Compound	Symmetry	System	Method	Remark	Result	expt.
MnAlCr2Se6	No. 146	at T = 300 K	r2SCAN meta-GGA	metallic, and in good metals electrons carry most of the heat; the lattice part leaves out scattering by electrons, so may be too high	κL 4.6 W m-1 K-1; isotopically pure κph 4.6 W m-1 K-1; κL at 100 nm grain size 3.1 W m-1 K-1; lattice thermal diffusivity αL 2.4 mm²/s; ρc_v 1.90 MJ/(m³ K); specific-heat-weighted anharmonic phonon linewidth in percent of frequency 1.6	-
half-Heusler HfCoSb	-	at T = 300 K	r2SCAN meta-GGA	-	κL 22 W m-1 K-1; isotopically pure κph 22 W m-1 K-1; κL at 100 nm grain size 13 W m-1 K-1; lattice thermal diffusivity αL 10 mm²/s; ρc_v 2.13 MJ/(m³ K); specific-heat-weighted anharmonic phonon linewidth in percent of frequency 0.49	thermal conductivity 17 W/(m K) (300 K)
PtCrSbO6	No. 102	-	r2SCAN+U	-	root-mean-square displacement of platinum along the c axis at 298 K 0.041 Å; root mean square atomic displacement (Pt, ⊥ c, 298 K) 0.045 Å; root-mean-square displacement of chromium along the c axis at 298 K 0.048 Å; root mean square atomic displacement (Cr, ⊥ c, 298 K) 0.054 Å; root-mean-square displacement of antimony along the c axis at 298 K 0.044 Å; root mean square atomic displacement (Sb, ⊥ c, 298 K) 0.050 Å	-
B4PoO8	No. 15	-	r2SCAN meta-GGA	-	principal EFG component Vzz at the Po site 57.9 ×10²¹ V/m²; η of the EFG at Po 0.85	-